Computed values

* γ-MoC in P-6m2, at 10 GPa: DFT (PBEsol) volume 9.9 Å³/atom
* cesium heptafluorotungstate(VI) (CsWF₇) in R3: r2SCAN meta-GGA energy of formation -3.02 eV/atom
* Zn₃CdSe₄ in P4̄3m, (001) in-plane biaxial strain of +1.6%, no out-of-plane cell relaxation: HSE06@PBE calculated smallest direct gap 1.861 eV; vs expt.: Zn3CdSe4 (alloy, F-43m): band gap = 2.46 eV (film, 15 K, photoluminescence)
* α-Pd₃Nb: r2SCAN meta-GGA net moment 0.00 μB/atom
* Ge₂Si₃ in C2/m, (100) slab, film thickness: 9.8 Å, termination: H: DFT (PBE) surface ionization energy 4.38 eV
* Zn₂CaSb₂ in P3̄m1, under biaxial strain of -1.5% in the (0001) plane: DFT (PBEsol) density of states within about 0.2 eV of the Fermi level 0.033 states/eV per atom, energy relative to the unstrained cell 3.790 meV/atom, mean in-plane stress, positive in tension -1.704 GPa
* AsF3 in P212121: r2SCAN+rVV10 energy of formation -2.29 eV/atom
* AlCuNi in P3m1: DFT-LDA lowest optical phonon at the zone centre (negative if imaginary) 113.5 cm⁻¹
* fcc platinum: DFT (PBE) density of states within about 0.2 eV of the Fermi level 1.866 states/eV per atom, mean Fermi velocity 4.148 10⁵ m/s, shear modulus (Hill average) 60.11 GPa, Young's modulus (Hill average) 167.1 GPa, elastic constant C11 316.3 GPa, elastic constant C12 221.8 GPa; vs expt.: shear modulus = 63.12 GPa (298 K), Young's modulus = 168 GPa (fcc), C11 = 346.7 GPa (fcc, 298 K), C12 = 251 GPa (fcc)
* octalithium plumbate (Li₈PbO₆) in R3̄: HSE06 hybrid DFT net moment 0.00 μB/atom
* Cr₂NiSe₂S₂ in C2/m: HSE06 hybrid DFT largest atomic moment 2.93 μB, magnetisation 0.00 T, lead of parallel spins over the best other order -29 meV per magnetic atom
* IrTaB₂ in Pnma: DFT (PBE) bulk modulus 293 GPa
* Na–O in AlN: VASP (PBE+U) level above the valence edge 1.612 eV, log10 of the hole capture coefficient -9.57 cm³/s, DLTS peak temperature 809 K, radiative electron capture coefficient 0.178 10⁻¹³ cm³/s
* Ti₄Ga₂N₃ in R3̄m: r2SCAN meta-GGA energy of formation -1.42 eV/atom
* FeY₂ in I4/mcm: DFT (PBE) energy of formation 0.09 eV/atom
* Ta₂InS₄ in Imm2: r2SCAN meta-GGA density 6.48 g/cm³, cohesive energy 5.41 eV/atom, states at Fermi level 0.316 per eV per atom
* NaCl-type scandium monosulphide: r2SCAN meta-GGA density of states within about 0.2 eV of the Fermi level 0.516 states/eV per atom, mean Fermi velocity 7.482 10⁵ m/s, Drude plasma energy (mean over directions) 6.708 eV, resistivity times mean free path, ρλ (mean over directions) 8.611 10⁻¹⁶ Ω m²
* Zr₂Sb in I4/mmm: r2SCAN meta-GGA calculated band gap 0.00 eV
* arsenious oxide (As₂O₃) in P1̄: DFT-LDA density 4.10 g/cm³; vs expt.: As2O3 (arsenolite, Fd-3m): density = 3.89 g/cm³ (molecular As4O6 form)
* B1 zinc monoxide: WC calculated band gap 1.17 eV; vs expt.: ZnO (hexagonal): band gap = 3.2 eV (300 K, direct)
* PbCdNa in P4/nmm: anisotropic Eliashberg theory in PBEsol superconducting temperature by anisotropic Eliashberg theory 0.1 K
* PbInNi₃S₂ in R3̄m: r2SCAN meta-GGA volume 17.1 Å³/atom
* 3R-calcium disilicide in R3̄m, under 2 GPa: DFT (PBEsol) resistivity times mean free path, ρλ (along c) 34.17 10⁻¹⁶ Ω m²
* SnTiC₂ in P4̄m2: HSEsol calculated smallest direct gap 2.474 eV
* spinel zinc gallium oxide: HSE06 hybrid DFT net moment 0.00 μB/atom
* AlNaSiO₄ in Pna2₁: r2SCAN, of the electrons alone, at long wavelengths birefringence 0.011, refractive index 1.526; vs expt.: AlNaSiO4 (high carnegieite, cubic): refractive index = 1.51 (at 589 nm, high-temperature form); AlNaSiO4 (nepheline, P63): size of the birefringence = 0.005 (single crystal, at 589 nm)
* GaNi₃Li₄Ge₂ in R3̄m: r2SCAN meta-GGA volume 12.0 Å³/atom
* CsCl-type LiAg in Pm-3m, +1% biaxial strain in the (110) plane: r2SCAN meta-GGA lowest optical phonon at the zone centre (negative if imaginary) 307.7 cm⁻¹
* YTe₂Se in Cmcm: r2SCAN+rVV10 density 6.31 g/cm³, energy above competing phases 28 meV/atom, cohesive energy 4.26 eV/atom, states at Fermi level 0.15 per eV per atom
* NaAlAsO₄F in C2/c: r2SCAN meta-GGA energy of formation -2.45 eV/atom
* YLu3Ni4Sb4 in P-43m: DFT-LDA volume 19.2 Å³/atom
* BaB₂H₂ in P3̄m1: DFT (PBEsol) lowest optical phonon at the zone centre (negative if imaginary) 220.8 cm⁻¹